Simulation summary

| compound | space group | system | theory | remark | result | observed |
|---|---|---|---|---|---|---|
| GaAg2In6 | P-3m1 | - | SOGGA | - | formation energy 0.0 eV per atom | - |
| KO2 | C2/c | - | r²SCAN | the magnetic order is undecided | largest atomic moment 0.32 μB; magnetisation 0.20 T; lead of parallel spins over the best other order 0.0 meV per magnetic atom | - |
| antifluorite Be2C | - | - | HSE06 | - | theoretical least direct gap 5.14 eV | - |
| ErCo12B6 | R-3m | - | r²SCAN | - | bulk modulus 218 GPa | - |
| InAgGeTe4 | I-4 | Te vacancy (VTe) | r2SCAN+rVV10 with HSE06 band edges | - | zero phonon line (hole capture at charge -1) 0.79 eV; relaxation energy (hole capture at charge -1) 0.18 eV; mean phonon energy (hole capture at charge -1) 12 meV; lower bound on the Huang Rhys factor (hole capture at charge -1) 15.2; classical barrier to nonradiative capture (hole capture at charge -1) 0.51 eV; emission peak if radiative (hole capture at charge -1) 0.61 eV | - |
| Tl2InGaBr6 | R-3 | - | r2SCAN+rVV10 | - | electron density of states mass 0.93 m_e; effective density of conduction states at 300 K 2.3e+19 per cm³; distance to the next conduction band 1.84 eV; hole mass 1.1 m_e; hole density of states mass 3.4 m_e; effective density of valence states at 300 K 1.6e+20 per cm³ | - |
| VK6Br8 | Fm-3m | - | r2SCAN+U+rVV10 | - | site moments (V) 2.64 μB | - |
| Al2AgCa2 | C2/m | - | r²SCAN | - | shear modulus 21.7 GPa; Young's modulus 56.5 GPa; Poisson ratio 0.30; density 3.25 g/cm³; hydrostatic bulk modulus 48.1 GPa; universal anisotropy index 0.35 | - |
| SnTi3O | Pm-3m | - | r2SCAN, for the best-conducting or the mean polarisation | above a zero of ε1 at 0.70 eV that is too damped to count | energy of the lowest plasmon for the best-conducting or the mean polarisation 8.56 eV | - |
| Co4MnVSi2 | R-3m | - | HSE06 | - | theoretical gap of one spin 1.62 eV | - |
| AlAgGe2O6 | C2/c | Al on the Ge site (AlGe) | r2SCAN with HSE06 band edges | further charges may be stable | zero phonon line (electron capture at charge 0) 1.84 eV; relaxation energy (electron capture at charge 0) 1.01 eV; mean phonon energy (electron capture at charge 0) 63 meV; lower bound on the Huang Rhys factor (electron capture at charge 0) 16.2; emission peak if radiative (electron capture at charge 0) 0.83 eV | - |
| TlAgNpBr6 | P-31c | - | r2SCAN+rVV10 shifted to the HSE06 gap | - | refractive index at long wavelengths 2.03; electronic permittivity 4.11; refractive index at 589 nm 2.29; birefringence at long wavelengths 0.007; birefringence at 589 nm 0.035; onset of direct absorption at 1 per μm 2.12 eV | - |
| VInO4 | I41/amd | - | HSE06 | - | volume 12 Å³ per atom | VInO4 (Cmcm): volume 13.53 Å³/atom (diffraction) |
| β-Al1.25In0.5Ga0.25O3/β-Al0.75Ga1.25O3 on β-Al0.75Ga1.25O3(001) | - | - | a dielectric-dependent hybrid + spin-orbit coupling | - | electron barrier from the first layer into the second 0.251 eV; theoretical first layer's gap 5.601 eV; theoretical second layer's gap 5.937 eV | - |
| RuRbCs2Cl6 | Fm-3m | - | r2SCAN+rVV10 shifted to the HSE06 gap | - | direct absorption at 589 nm 0.00 per μm; efficiency of an ideal solar cell 0.5 μm thick by direct absorption 5.2 % | - |
| Fe2WNb3 | P4/mmm | alternating spin-up and spin-down (100) planes | SCAN | - | magnetic moment 0.0 μB per atom | - |
| Sn3Rh2MgCa2 | Cm | - | r²SCAN | - | electrons per atom (filled shells, Rh 4d) 8.7; band centre from the Fermi level (filled shells, Rh 4d) -2.27 eV; electrons per atom (filled shells, Sn 5s) 1.5; band centre from the Fermi level (filled shells, Sn 5s) -7.61 eV; electrons per atom (filled shells, Sn 5p) 3.1; band centre from the Fermi level (filled shells, Sn 5p) -2.85 eV | - |
| SnSr2O4 | P21/m | pressurized to 4 GPa | MACE-MPA-0 (machine-learned potential) | - | volume 17 Å³ per atom | - |
| Pt4Ba3Sb4 | Immm | Mössbauer signal from 121Sb nuclei | r2SCAN+rVV10 | - | mean isomer shift against InSb 0.54 mm/s | - |
| SrCu(OH)4·H2O | P2/c | - | r²SCAN | - | highest phonon frequency 3787 cm-1; highest longitudinal phonon frequency at gamma 3787 cm-1; mean phonon frequency 941 cm-1; Debye temperature of the mean phonon frequency 1805 K; widest phonon gap 1641 cm-1; zero point energy 175.0 meV/atom | - |
| Ga2Ca2Si | C2/m | - | r²SCAN | - | field gradient Vzz (Si) -1.45 ×10²¹ V/m²; field gradient's asymmetry (Si) 0.17 | - |
| YBa2F7 | C2/c | - | HSE06 | - | theoretical least direct gap 9.25 eV; theoretical band gap with spin-orbit coupling 9.21 eV | - |
| CdSO4 | Cmcm | (112)-oriented surface, top layer O, then O and O, from the bulk band edges | HSE06 | - | surface electron affinity 4.0 eV | - |
| Ga3Zn2Mg2 | C2/m | - | r²SCAN | - | shear modulus 17.9 GPa; Young's modulus 48.9 GPa; Poisson ratio 0.37; density 5.17 g/cm³; hydrostatic bulk modulus 61.2 GPa; universal anisotropy index 2.0 | - |